First-principles data

[B3LYP] chalcopyrite ZnSiP2 in I-42d: bulk modulus = 83 GPa; vs observed: bulk modulus 97.5 GPa (powder)
[r²SCAN] silicon aluminum oxynitride glass (Al/(Si+Al) = 0.05, N/(N+O) = 0.85) (remark: a learned potential made the glass): static dielectric constant = 8.006
[r²SCAN] Na3BiO3 in I-43m: quadrupole coupling size (Bi) = 459 MHz, highest NQR line (Bi) = 76.5 MHz, field gradient Vzz (O) = 7.94 ×10²¹ V/m², field gradient's asymmetry (O) = 0.03, quadrupole coupling size (O) = 4.91 MHz, highest NQR line (O) = 1.47 MHz
[r²SCAN] ordered Hf0.875Zr0.125O2 in P1 (remark: signs depend on the cell's orientation): ions' part of the Pockels coefficient (r31) = -4.28 pm/V, ions' part of the Pockels coefficient (r32) = 4.19 pm/V, ions' part of the Pockels coefficient (r61) = -2.53 pm/V, ions' part of the Pockels coefficient (r62) = 2.48 pm/V, ions' part of the Pockels coefficient (r12) = -1.80 pm/V, ions' part of the Pockels coefficient (r21) = 1.57 pm/V
[WC] MgHfO3(10-11) slab in R-3, 4.4 Å film: surface ionization energy = 5.35 eV
[GGA-PBEsol] Ba2AuN in R-3m: bulk modulus = 43 GPa
[r²SCAN] Cd2Mn2SeTe3 in P3m1, on the lattice of Cd2Zn2SeTe3: largest spin moment on one atom = 4.531 μB
[r²SCAN] V8Pd in I4/mmm: density = 7.089 g/cm³, mean distance to the nearest neighbour = 2.547 Å, lattice constant a = 8.890 Å, lattice constant c = 3.046 Å, mean distance from the V site to its first shell of neighbours = 2.691 Å
[GGA-PBEsol] ordered SrSe0.5Te0.5 in R-3m: lowest optical phonon at the zone centre (negative if imaginary) = 97.54 cm⁻¹, mean lattice thermal conductivity at 300 K = 6.767 W/(m K), lattice thermal conductivity across the c axis at 300 K = 6.470 W/(m K), lattice thermal conductivity along the c axis at 300 K = 7.360 W/(m K), mean lattice thermal conductivity at 300 K with a single isotope of each element = 7.008 W/(m K)
[r²SCAN] Co3Ni5 in Cmmm: shear modulus = 77.0 GPa, Young's modulus = 207 GPa, Poisson ratio = 0.34, density = 9.19 g/cm³, hydrostatic bulk modulus = 218 GPa, universal anisotropy index = 7.7
[r2SCAN+rVV10] NiNF in P-3m1: magnetisation = 0.40 T
[r²SCAN] Nd2HfS5 in Pnma (remark: 4f levels left out): theoretical band gap = 1.35 eV
[HISS] chalcopyrite BeCN2 in I-42d: theoretical band gap by HISS = 6.01 eV, theoretical excess of the least direct gap over the band gap by HISS = 0.00 eV
[r2SCAN+rVV10 with HSE06 band edges] film of CaFe2O4-type SrY2O4(100) on tetragonal MgF2(110): valence offset (film less substrate) = 4.90 eV, conduction offset (film less substrate) = 0.57 eV
[r²SCAN] Mg3SeS2 in Immm, at 600 K: lattice thermal conductivity = 3.0 W/(m K), isotopically pure lattice thermal conductivity = 3.0 W/(m K), lattice thermal conductivity in 100 nm grains = 2.1 W/(m K), lattice thermal diffusivity = 1.4 mm²/s, isochoric heat capacity = 2.18 MJ/(m³ K), heat capacity weighted anharmonic linewidth percent of frequency = 5.9
[r²SCAN] La2Pd6GaB in Pmmn: nearest neighbours (Pd–B) = 2.09 Å, nearest neighbours (Pd–Ga) = 2.53 Å, nearest neighbours (La–Pd) = 2.98 Å
[r2SCAN + SOC] LaMnSi2 in Cmcm: orbital moments (spins along b, La) = -0.001 μB
[r²SCAN] NiPd2 in Immm: log moment slope with log volume = 0.21, hydrostatic bulk modulus = 185 GPa
[r²SCAN] PaPuGa6 in P-6m2: mean Bader basin volume (Pa) = 22.7 Å³, mean Bader basin volume (Pu) = 21.4 Å³, mean Bader basin volume (Ga) = 18.4 Å³
[r²SCAN] AlTiN2 in P4/mmm, at 300 K: frequency below which heat is carried (50%) = 164 cm-1, frequency below which heat is carried (90%) = 314 cm-1
[r²SCAN] Ti8C2N3 in C2/m: volume = 11.8 Å³/atom
[GGA-PBEsol] Ta4WCr(110) slab in P4/mmm, 4.5 Å film (remark: doubtful): density of states within about 0.2 eV of the Fermi level = 1.318 states/eV per atom
[HSE] ScHSe in P-6m2: theoretical least direct gap = 1.47 eV
[GGA-PBEsol] double perovskite Ca2FeMoO6(010) slab, 11.0 Å film: mean distance to the nearest neighbour = 1.970 Å, distance between the film's outermost nuclei = 10.35 Å, shortest distance between two atoms = 1.794 Å